Calculated properties

Calculations on Y2V4Al3N3 (space group C2/c) with r²SCAN yield a V/N of 13.9 A^3/atom.

With GGA-PBEsol, we obtain for the (010) surface of La₂AgCu (space group No. 31) (t_film = 22.4 Å) an average DOS within approximately ±0.2 eV of the Fermi level of 0.905 states/eV per atom.

Calculations on CsSrBrCl₂ (space group No. 123) with r2SCAN+rVV10 yield a hole eff. mass (ab plane) of 4.2 mₑ and a c-axis hole mass mh,c of 1.4 mₑ.

In experiments on MnCo2Si (Fm-3m), the saturation moment per atom is 1.242 μB (L2_1 Heusler, 5 K, SQUID magnetometry). Calculations on Heusler MnCo₂Si (space group No. 225) with HSE06 yield a net magnetic moment μ of 1.25 μB per atom.

With r²SCAN, we obtain for Sc₂SiSe (space group No. 63) a V/N of 19.2 A^3/atom.

With r²SCAN, we obtain for PrPd2Si (space group Pnma) a V/N of 18.8 A^3/atom.

With r²SCAN, we obtain for GaGeF₅ (space group No. 71) a density of states effective mass for electrons of 1.4 mₑ, a Nc at 300 K of 4.1e+19 per cm³, an energy separation between the two lowest conduction bands of 1.86 eV, a hole effective mass of 1.8 mₑ, a hole DOS mass mdh of 3.7 mₑ and a Nv at 300 K of 1.8e+20 per cm³.

Calculations on the 193Ir Mössbauer spectrum of FeIrAl2 (space group Fm-3m) with r²SCAN yield an Ir isomer shift relative to Ir metal of 0.45 mm/s.

With r²SCAN, we obtain for Ta₄InSiC₂ (space group No. 187) an imaginary part of the interband dielectric function at 3 eV of 15 and an imaginary part of the interband dielectric function at 5 eV of 10.

With r²SCAN, we obtain for CaCr₂P₂ (space group No. 139) (remark: metallic, and in good metals electrons carry most of the heat) a K/G of 1.81, a longitudinal sound velocity of 5.36 km/s, a transverse elastic wave velocity vt of 3.03 km/s, a mean sound velocity vm of 3.37 km/s, a characteristic Debye temperature Θ of 387 K and a κ_min of 0.95 W m⁻¹ K⁻¹.

With r²SCAN, we obtain for NiGa₄ (space group No. 229) a bare intraband plasma frequency ħω_p of 8.47 eV, an energy of the lowest plasmon mode of 14.41 eV, a negative of the ratio of the real to the imaginary part of the permittivity at 633 nm of 0.73, a percentage of solar radiation absorbed by an opaque slab of 21 %, a visible light transmission (VLT) through a 10 nm film of 25 % and a mean interband ε″ (800–2500 nm) of 28.

Calculations on CsV₃Se₃ (space group No. 11) (double counting: fixed, kelvin: 600) with r2SCAN+DMFT at 600 K with a fixed double counting, paramagnetic yield a calculated paramagnetic-phase band gap from dynamical mean-field theory of 0.0 eV.

With SCAN+rVV10, we obtain for MgMnMo2O8 (space group P2) (1 + 1 superlattice) (remark: doubtful: it includes the strain energy of another functional's geometry) an E_f of -2.42 eV/atom.

Calculations on MgCdZn₂SeS₃ (space group No. 8) with GGA-PBEsol yield an average high-frequency dielectric constant of 5.861 and a n∞ (orientational average) of 2.421.

Calculations on ZrIr2Zn (space group Fm-3m) with r²SCAN yield a DOS(EF) of 0.075 per eV per atom.

With r2SCAN+rVV10, we obtain for C₁₁H₉FN₂O₂ (space group No. 2) a C 2p orbital occupancy per atom of 2.6, a barycentre of the filled part of the C 2p band referenced to the valence band edge Ev of -4.82 eV, a H 1s orbital occupancy per atom of 0.6, a barycentre of the filled part of the H 1s band referenced to the valence band edge Ev of -5.61 eV, an O 2p orbital occupancy per atom of 4.6 and a barycentre of the filled part of the O 2p band referenced to the valence band edge Ev of -3.22 eV.

With r²SCAN, we obtain for the gold interstitial in amorphous titanium-oxygen (33.3 at.% Ti and 66.7 at.% O) (mean value across sites, Fermi level pinned to the valence band edge, Au reservoir: fcc metal) (remark: the same calculation in HSE06 failed its lab check; a learned potential made the glass) an E_form for charge state +3 of -2.48 eV, an E_form for charge state +2 of -1.10 eV, an E_form for charge state +1 of -0.06 eV, an E_form for charge state 0 of 2.77 eV and an E_form for charge state -1 of 5.55 eV.

Calculations on Y2SnS4 (space group C2/m) with r2SCAN+rVV10 yield a G of 26.1 GPa, a Young's modulus of 67.2 GPa, a transverse contraction ratio of 0.29, a crystal density of 3.86 g/cc, a B of 51.0 GPa and an AU of 0.30.

With r²SCAN, we obtain for V2Ni3Pt4 (space group C2/m) a V/N of 13.1 A^3/atom.

Calculations on CuAl (space group No. 11) with r²SCAN yield a maximum phonon energy of 49 meV.

With r2SCAN+rVV10, we obtain for C₁₉H₁₃NO (space group No. 2) an electric field gradient (EFG) Vzz at oxygen nuclei of -15.8 ×10²¹ V/m², an O quadrupolar asymmetry parameter ηQ of 0.12, an O NQCC (absolute value) of 9.76 MHz, a maximum oxygen nuclear quadrupole resonance (NQR) frequency of 2.92 MHz, an electric field gradient (EFG) Vzz at nitrogen nuclei of -8.49 ×10²¹ V/m² and a N quadrupolar asymmetry parameter ηQ of 0.03.

Calculations on Ta2RhSe6 (space group C2/m) with r2SCAN+rVV10 yield a lightness in the CIE L*a*b* color space of 66, a CIE a* of 2, a CIELAB b* of -1 and a C* (CIELAB color) of 2.

Calculations on ordered CdSe₀.₂Te₀.₈ (space group No. 160) (under biaxial strain of -3% in the (0001) plane) with r²SCAN yield a strain-induced change in total energy of 14.43 meV/atom and an average in-plane stress (σxx + σyy)/2 (tensile > 0) of -2.324 GPa.

Calculations on calcite-type FeBO3 (space group R-3c) with r2SCAN+rVV10 (remark: the highest polar mode's) yield a frequency of the q = 0 transverse optical mode of 1201 cm-1.

Calculations on Ti₂CN (space group No. 164) with GGA-PBEsol yield a V/N of 9.6 A^3/atom.

Calculations on amorphous aluminum-nitrogen-oxygen (42.9 at.% Al, 14.3 at.% N and 42.9 at.% O) with r2SCAN+rVV10 (remark: a learned potential made the glass; this method failed its lab check; its conductivities tend to be low) yield a thermal conductivity at 600 K from Allen-Feldman theory of 1.95 W m⁻¹ K⁻¹.

Calculations on a manganese atom occupying a magnesium lattice site in zinc-blende magnesium selenide (space group No. 216) (1 out of 27) with GGA-PBEsol yield a substitutional energy of 1.98 eV.

With MACE-MPA-0 (machine-learned potential), we obtain for HfAu₄Hg (space group No. 12) (remark: doubtful: it relaxed to a cell whose proportions differ from the given one's by over 8%) a V/N of 19.5 A^3/atom.

Calculations on Li₂AgBr₂Cl (space group No. 36) with r2SCAN+rVV10 yield an energy above the convex hull of 61 meV/atom, a cohesive energy Ec of 3.15 eV/atom and a crystal density of 3.57 g/cc.

With r²SCAN, we obtain for CaMnZr₂N₄ (space group No. 63) a Mn NQCC (absolute value) of 9.97 MHz, a maximum manganese nuclear quadrupole resonance (NQR) frequency of 2.81 MHz, an electric field gradient (EFG) Vzz at zirconium nuclei of 3.03 ×10²¹ V/m², a Zr quadrupolar asymmetry parameter ηQ of 0.17, a Zr NQCC (absolute value) of 12.9 MHz and a maximum zirconium nuclear quadrupole resonance (NQR) frequency of 3.85 MHz.

Calculations on CaPaBr₆ (space group No. 12) with r2SCAN+rVV10 yield a me* of 6.40 mₑ.

With r²SCAN, we obtain for Mn4P6ON12 (space group I-43m) (remark: without LO-TO splitting) a maximum zone-center phonon frequency (no LO-TO splitting) of 1133 cm-1.